| Crystal | Space group | Case | Functional | Remark | Result | lab value |
|---|---|---|---|---|---|---|
| HfZrMn4 | R3m, No. 160 | double counting: fixed, bands: r2scan, kelvin: 600 | r2SCAN+DMFT at 600 K with a fixed double counting | - | magnetic-ion contribution to the states at the poorer edge of the DMFT gap (0 if there is no gap or a wide band sets it) 0.00 % | - |
| Ba2CuPtO6 | P-3m1, No. 164 | - | r2SCAN+U | - | wavelength at the reflectance minimum 390 nm; minimum reflectance of the dip 12 % | - |
| a-Ba2P2O7/4H-SiC heterojunction | - | - | r2SCAN with hybrid band edges | a learned potential made the glass | valence-edge offset (barrier for holes) 2.115 eV | - |
| V3Pd2 | I4/mmm, No. 139 | - | DFT-r2SCAN | - | bare intraband plasma frequency ħω_p 3.42 eV; lowest plasmon frequency 11.04 eV; −Re(ε)/Im(ε) at a wavelength of 633 nm 0.02; solar absorptance at zero transmittance 35 %; luminous transmittance of a 10 nm thick film 13 %; average interband ε₂ between 800 and 2500 nm 56 | - |
| PtSeTe/molybdenum diselenide heterobilayer | - | - | r2SCAN+rVV10 with HSE06 band edges | this method failed a lab check: barrier for holes | barrier height for holes going from MoSe2 to PtSeTe -0.734 eV | - |
| Co8RhSe8 | Fm-3m | - | DFT-r2SCAN | - | elastic tensor component C11 158 GPa; elastic tensor component C12 29.1 GPa; elastic tensor component C44 44.8 GPa | - |
| silver(I) sulfide | Ama2, No. 40 | - | DFT-HSE06 | - | theoretical E_gap 1.44 eV | Ag2S (α, monoclinic): band gap = 1.0 eV (298 K, approximate) |
| Na2Ru(NO)(NO2)4(OH)·2H2O | C2/m, No. 12 | - | DFT-HSE06 | - | theoretical lowest direct bandgap 3.52 eV; bandgap calculated with spin–orbit coupling (SOC) 3.51 eV | - |
| Mg0.7Zn0.3 glass | - | - | DFT-r2SCAN | a learned potential made the glass; some cells are partly ordered | harmonic c_V at 100 K 0.433 J g⁻¹ K⁻¹; harmonic c_V at 150 K 0.544 J g⁻¹ K⁻¹; harmonic c_V at 200 K 0.597 J g⁻¹ K⁻¹; harmonic c_V at 250 K 0.625 J g⁻¹ K⁻¹; harmonic c_V at room temperature 0.641 J g⁻¹ K⁻¹; harmonic c_V at 400 K 0.658 J g⁻¹ K⁻¹ | - |
| Na2Li3CoO4 | Pnnm, No. 58 | - | r2SCAN+U | - | formation energy -1.75 eV atom⁻¹ | - |
| germanium(II) sulfide | Cmcm, No. 63 | - | r2SCAN+rVV10 shifted to the HSE06 gap | - | refractive index in the long-wavelength limit 4.25; high-frequency dielectric constant 18.1; real part of the complex refractive index at 589 nm 6.44; birefringence Δn at long wavelengths 1.426; birefringence (λ = 589 nm) 3.786; direct absorption onset at α = 1 μm⁻¹ 1.52 eV | GeS (Pnma): refractive index = 3.48 (at 589 nm), electronic permittivity = 14.8 (along c) |
| GeTiO4 | Cc | - | G0W0+BSE | - | binding energy E_b of the lowest-energy direct exciton 2.088 eV; refractive index n at 589 nm with electron-hole interaction 1.713 | - |